Simulation summary

Crystal & Symmetry & System & measured & Functional & Remark & Result \\
\hline
MgPbF6 & R-3 & - & - & G0W0+BSE & - & lowest direct exciton binding energy 2.624 eV; excitation energy of the lowest-lying bright excitonic state 5.143 eV; n at 589 nm including e–h interaction 1.490 \\
AlB$_2$N$_3$ & I$\bar{4}$m2 & - & - & G0W0+BSE & - & lowest direct exciton binding energy 0.301 eV; n at 589 nm including e–h interaction 2.129 \\
B-tantala & C2/c & +2% biaxial (100) strain at constant perpendicular cell length & unstrained Ta2O5 (phase not stated): refractive index 2.28 (at 400 nm) & G0W0+BSE & - & lowest direct exciton binding energy 0.439 eV; excitation energy of the lowest-lying bright excitonic state 4.633 eV; n at 589 nm including e–h interaction 2.327 \\
tetragonal scheelite lutetium niobate & - & - & - & HSE06+BSE & doubtful & lowest direct exciton binding energy 0.788 eV; excitation energy of the lowest-lying bright excitonic state 4.952 eV; n at 589 nm including e–h interaction 2.245 \\
TiBaAs$_2$O$_8$ & C2/m & - & - & HSE06+BSE & - & lowest direct exciton binding energy 1.001 eV; n at 589 nm including e–h interaction 2.026 \\
NaCN & Pnma & - & NaCN (Fm-3m): refractive index 1.45 (at 590 nm) & G0W0+BSE & - & lowest direct exciton binding energy 4.351 eV; excitation energy of the lowest-lying bright excitonic state 6.268 eV; n at 589 nm including e–h interaction 1.331 \\
ordered Sc$_{0.25}$Al$_{0.75}$N & P$\bar{4}$3m & - & - & HSE06+BSE & - & lowest direct exciton binding energy 0.365 eV; n at 589 nm including e–h interaction 2.372 \\
K$_2$HOCl & P2$_1$/m & uniaxial ε_[001] = +2%, ε$_⊥$ = 0 & - & HSE06+BSE & - & lowest direct exciton binding energy 1.333 eV; excitation energy of the lowest-lying bright excitonic state 4.104 eV; n at 589 nm including e–h interaction 1.679 \\
CB$_4$Cl$_6$O & R3m & - & - & G0W0+BSE & - & lowest direct exciton binding energy 2.477 eV; excitation energy of the lowest-lying bright excitonic state 5.142 eV; n at 589 nm including e–h interaction 1.670 \\
theta-aluminum oxide & C2/m & uniaxial ε_[100] = +3.6%, ε$_⊥$ = 0 & unstrained Al2O3 (R-3c): exciton binding 0.13 eV (from a model of the critical points, by vacuum ultraviolet spectroscopy); unstrained Al2O3 (sapphire): refractive index 1.75 (mean value) & HSE06+BSE & - & lowest direct exciton binding energy 0.546 eV; excitation energy of the lowest-lying bright excitonic state 5.955 eV; n at 589 nm including e–h interaction 1.778 \\
β-aluminum titanate & - & - & refractive index 2.06 (at 589 nm, greatest principal value) & HSE06+BSE & - & lowest direct exciton binding energy 1.096 eV; excitation energy of the lowest-lying bright excitonic state 3.916 eV; n at 589 nm including e–h interaction 2.054 \\
BaSrAl2F10 & C2 & on the lattice of BaSrGa2F10 & - & HSE06+BSE & - & lowest direct exciton binding energy 1.870 eV; n at 589 nm including e–h interaction 1.448 \\
TiHf$_2$SiO$_8$ & I$\bar{4}$m2 & - & - & HSE06+BSE & - & lowest direct exciton binding energy 0.589 eV; excitation energy of the lowest-lying bright excitonic state 4.938 eV; n at 589 nm including e–h interaction 2.095 \\
Ca2BiSbO6 & R-3 & - & - & G0W0+BSE & - & lowest direct exciton binding energy 0.508 eV; excitation energy of the lowest-lying bright excitonic state 3.763 eV; n at 589 nm including e–h interaction 2.250 \\
HfGeO4 & I-4m2 & - & - & HSE06+BSE & - & lowest direct exciton binding energy 0.559 eV; excitation energy of the lowest-lying bright excitonic state 4.646 eV; n at 589 nm including e–h interaction 2.083 \\
ZrGeO$_4$ (zirconium germanate) & I4$_1$/a & - & - & HSE06+BSE & - & lowest direct exciton binding energy 0.481 eV; excitation energy of the lowest-lying bright excitonic state 5.416 eV; n at 589 nm including e–h interaction 2.193 \\
GeO2 & Ima2 & - & GeO2 (amorphous): refractive index 1.607 (at 589 nm) & HSE06+BSE & - & lowest direct exciton binding energy 1.384 eV; excitation energy of the lowest-lying bright excitonic state 4.583 eV; n at 589 nm including e–h interaction 1.625 \\
C$_6$H$_4$F$_4$I$_2$N$_2$ & P$\bar{1}$ & - & - & HSE06+BSE & - & lowest direct exciton binding energy 2.520 eV; excitation energy of the lowest-lying bright excitonic state 3.542 eV \\
Sc$_2$SbAsO$_6$ & R3m & - & - & HSE06+BSE & - & lowest direct exciton binding energy 0.604 eV; excitation energy of the lowest-lying bright excitonic state 4.784 eV; n at 589 nm including e–h interaction 2.192 \\
ScO$_2$ (scandium dioxide) & C2/m & - & - & HSE06+BSE & - & lowest direct exciton binding energy 0.738 eV; excitation energy of the lowest-lying bright excitonic state 4.658 eV; n at 589 nm including e–h interaction 2.171 \\
COTe & R3m & - & - & HSE06+BSE & - & lowest direct exciton binding energy 2.807 eV; excitation energy of the lowest-lying bright excitonic state 3.313 eV \\
CO$_2$ (carbon dioxide) & P4$_2$/mnm & pressure: 2 GPa & CO2 (cubic) at ambient pressure: refractive index 1.4 (at 589 nm, solid CO2) & G0W0+BSE & - & lowest direct exciton binding energy 4.594 eV; n at 589 nm including e–h interaction 1.493 \\
AgBC4P4 & P-43m & - & - & G0W0+BSE & - & lowest direct exciton binding energy 1.650 eV; excitation energy of the lowest-lying bright excitonic state 4.295 eV; onset of the high-absorption region (α ≥ 10/μm) 4.190 eV; spectral reflectance at 589 nm 9.608 %; refractive index at 589 nm 1.898 \\
C$_2$H$_6$Zn & P2$_1$/c & pressure: 2 GPa & - & HSE06+BSE & - & lowest direct exciton binding energy 0.950 eV; excitation energy of the lowest-lying bright excitonic state 4.651 eV; n at 589 nm including e–h interaction 1.986 \\